## YOs4P12 (filled skutterudite, Im-3, Z = 2)
Measured results
cell volume V: 523.9 Å³, or 15.41 Å³ per atom

## KErF4 (P31, Z = 18, 293 K, diffraction)
Measured results
cell volume V: 1756 Å³, or 16.26 Å³ per atom